With HSE06 with spin–orbit coupling, we obtain for electrons in CuZn2AlTe4 in I-42m a (PF/τ)_max (300 K) of 21 ×10¹⁰ W/(m K² s), a (PF/τ)_max (600 K) of 67 ×10¹⁰ W/(m K² s) and a (PF/τ)_max (900 K) of 110 ×10¹⁰ W/(m K² s).

With PBEsol+DMFT, we obtain for delta′-Ti2N in I41/amd a largest long-lived d-shell local moment in the paramagnetic state of 0.082 μB, a max. instantaneous d moment of 1.558 μB and an effective mass enhancement of 1.196.

With HSE12s, we obtain for cubic InN a mean atomic volume of 15.3 Å³ per atom. When InN (P63mc) is measured, the volume is 15.39 Å³/atom (diffraction).

Calculations on Sc3In2Al in P4/mmm with HSE06 hybrid DFT yield a mean atomic volume of 21.4 Å³ per atom.

With PBE0, we obtain for Si on Al's site next to interstitial H in α-Al2O3 in R-3c (remark: Si_Al–H_i(-2) has rearranged away from the named sites) a complex binding energy ((Si_Al–H_i)²⁻ formed from Si_Al⁻ + H_i⁻, > 0 is attractive) of 1.54 eV.

With r2SCAN meta-GGA, we obtain for ScRhAu2 in P4/mmm a Vzz at the Sc nucleus of 1.09 ×10²¹ V/m², an electric field gradient asymmetry η at the scandium nucleus of 0.00, a Sc quadrupolar coupling constant CQ (absolute value) of 5.79 MHz, a max. NQR freq. (Sc) of 1.24 MHz, a Vzz at the Rh nucleus of -6.73 ×10²¹ V/m² and an electric field gradient asymmetry η at the rhodium nucleus of 0.00.

With r2SCAN with HSE06 band edges, we obtain for a lithium-on-strontium substitution in ordered Sr0.2Ca0.8O in C2/m (Δμ at the growth limit of lowest defect ΔHf) (remark: further charges may be stable) a defect formation energy at the valence band maximum (q = +1) of 1.88 eV, a defect formation energy at the valence band maximum (q = 0) of 1.53 eV and a defect formation energy at the valence band maximum (q = -1) of 2.44 eV.

With rVV10, we obtain for HfSSe in P3m1 ((0001)-plane biaxial strain: -2%) (remark: without LO-TO splitting) a highest Γ-point phonon frequency of 317 cm^-1.

With r2SCAN meta-GGA, we obtain for SrY4S5 in C2/m a mean atomic volume of 22.1 Å³ per atom.

Calculations on the (100) facet of Pd5InAs in P4/mmm with DFT (PBEsol) yield a specific surface energy of 1.53 J/m^2.

With r2SCAN+rVV10 with dielectric-dependent hybrid r2SCAN band edges, we obtain for a film of I-42d CuGaSe2 (110) on F-43m CuBr (110) (remark: this method missed its lab check) a band offset VBM(CuGaSe2) − VBM(CuBr) of 0.60 eV and a band offset CBM(CuGaSe2) − CBM(CuBr) of -0.76 eV.

Calculations on Bi4Mn6O19 in I23 with r2SCAN+U (remark: has imaginary modes; may be too low, without LO-TO splitting) yield a maximum phonon frequency of 698 cm^-1.

With DFT (PBEsol), we obtain for a neutral palladium-on-lithium antisite (next to 4 Li and 4 Pd) in Li2PdSb in F-43m (32-atom cell, chemical potentials of the pure elements) an E_f of 0.84 eV.

Calculations on a magnesium-on-thulium substitution in CsTmZnTe3 in Cmcm (Δμ at the growth limit of lowest defect ΔHf) with r2SCAN+rVV10 with HSE06 band edges (remark: further charges may be stable) yield a defect formation energy at the valence band maximum (q = +1) of 0.96 eV, a defect formation energy at the valence band maximum (q = 0) of 0.61 eV and a defect formation energy at the valence band maximum (q = -1) of 0.86 eV.

Calculations on Be3N2 in P63/mmc (+1.2% biaxial strain in the (0001) plane) with HSE06+BSE yield a binding energy Eb of the lowest-energy direct exciton of 0.324 eV, a lowest optically allowed excitonic transition energy of 5.682 eV and a refractive index at λ = 589 nm from the Bethe–Salpeter equation of 2.224.

With r2SCAN+rVV10, we obtain for TiSnCl6 in R-3 a mean atomic volume of 24.9 Å³ per atom.

With r2SCAN+U, we obtain for Na2Cu(NO3)4 in P21/c a Cu quadrupolar coupling constant CQ (absolute value) of 54.5 MHz and a max. NQR freq. (Cu) of 27.3 MHz.

With r2SCAN with HSE06 band edges, we obtain for Tl on GaSb(110) (remark: this method failed a lab check: a barrier's change between two contacts on one III–V crystal; this method failed a lab check: a barrier's change between two nitrides or other such compounds on Si or Ge) an Ec − EF at the interface of 0.48 eV and an EF − Ev at the interface of 0.06 eV.

Calculations on Sc4GeAs2P in P2/m with r2SCAN meta-GGA yield a Vzz at the Ge nucleus of 7.77 ×10²¹ V/m², an electric field gradient asymmetry η at the germanium nucleus of 0.36, a Ge quadrupolar coupling constant CQ (absolute value) of 36.8 MHz, a max. NQR freq. (Ge) of 6.07 MHz, a Vzz at the P nucleus of 0.39 ×10²¹ V/m² and an electric field gradient asymmetry η at the phosphorus nucleus of 0.10.

With r2SCAN with HSE06 band edges, we obtain for interstitial Be in Be2PN3 in Cmc21 (in the growth that favours it most) a defect formation energy at the valence band maximum (q = +2) of -2.22 eV, a defect formation energy at the valence band maximum (q = +1) of 2.51 eV, a defect formation energy at the valence band maximum (q = 0) of 6.29 eV and a defect formation energy at the valence band maximum (q = -1) of 11.96 eV.

Calculations on electrons in AgZnInTe3 in Cm with HSE06 with spin–orbit coupling yield a thermopower at 300 K for a doping level of 1e+18 cm⁻³ of -201 μV K⁻¹, a thermopower at 300 K for a doping level of 1e+19 cm⁻³ of -66 μV K⁻¹ and a thermopower at 300 K for a doping level of 1e+20 cm⁻³ of -48 μV K⁻¹.

With Tersoff (force field), we obtain for Si7C in Amm2 (-3% biaxial (010) strain at constant perpendicular cell length) an energy relative to the unstrained structure of 25.63 meV/atom and an average of the two in-plane principal stresses (tension taken as positive) of -8.446 GPa.

With r2SCAN meta-GGA, we obtain for Ba2PbB6O12 in R-3c (calculated at 300 K) a 3rd-order/2nd-order force ratio in percent for thermal displacements with classical statistics of 13.

Calculations on LaMg3Ag2 in P6/mmm with r2SCAN meta-GGA yield a lanthanum 5d occupation number per atom of 2.6, an EF-referenced center of mass of the occupied La 5d partial DOS of -1.50 eV, a lanthanum 4f occupation number per atom of 0.1, an EF-referenced center of mass of the occupied La 4f partial DOS of -1.19 eV, a silver 4d occupation number per atom of 9.8 and an EF-referenced center of mass of the occupied Ag 4d partial DOS of -5.27 eV.

Calculations on La2SbH3 in P-3m1 with HSE06 with spin-orbit coupling yield a difference between the direct and fundamental band gaps (HSE06+SOC) of 0.49 eV and a SOC-induced band gap narrowing (HSE06) of 0.10 eV.

Calculations on CsGdHgTe3 in Cmcm with r2SCAN+rVV10 yield a net spin moment of 0.00 μB per atom.

Calculations on LaYPdAu in Amm2 with r2SCAN meta-GGA yield an elastic stiffness constant C11 of 109 GPa, an elastic stiffness constant C12 of 62.1 GPa, an elastic stiffness constant C13 of 70.4 GPa, an elastic stiffness constant C22 of 94.5 GPa, an elastic stiffness constant C23 of 63.8 GPa and an elastic stiffness constant C33 of 123 GPa.

With DFT (PBEsol), we obtain for Ga3Al2P3As2 in R3m a formation energy from the elements of -0.42 eV per atom.

With PBE0, we obtain for a silicon-on-lanthanum substitution neighboring a zirconium-on-lanthanum substitution in hexagonal La2O3 in P-3m1 (remark: the host may rearrange around Si_La–Zr_La(0)) an ε(2+/0) − Ev of 4.82 eV.

With r2SCAN+rVV10 with HSE06 band edges, we obtain for Pm-3m TbHg(100) on Fm-3m NaCl(100) (remark: this method failed a lab check: a barrier's change between two metals on one substrate; 4f levels left out) an Ec − EF at the interface of 0.861 eV and an EF − Ev at the interface of 5.82 eV.

Calculations on monolayer SnS on Bi(0001) with r2SCAN+rVV10 with HSE06 band edges (remark: this method failed a lab check: a barrier's change between two contacts, against spectra) yield an Ec − EF at the interface of 0.960 eV and an EF − Ev at the interface of 1.18 eV.

With r2SCAN with HSE06 band edges, we obtain for a nitrogen-on-oxygen substitution in ZnAl10O16 in R3m (on the 9b lattice site at 0.15, 0.85, 0.27) (remark: further charges may be stable) a 0–0 transition energy for electron capture starting from charge state 0 of 4.37 eV, a relaxation energy E_rel (electron capture, initial charge 0) of 1.52 eV, an average vibrational quantum for electron capture by a centre of charge 0 of 77 meV, a lower bound on the electron–phonon coupling strength (Huang–Rhys S) for electron capture at defect charge 0 of 19.7, a classical NMP barrier (e⁻ capture, initial charge state 0) of 1.33 eV and an emission peak energy for radiative electron capture in charge state 0 of 2.85 eV.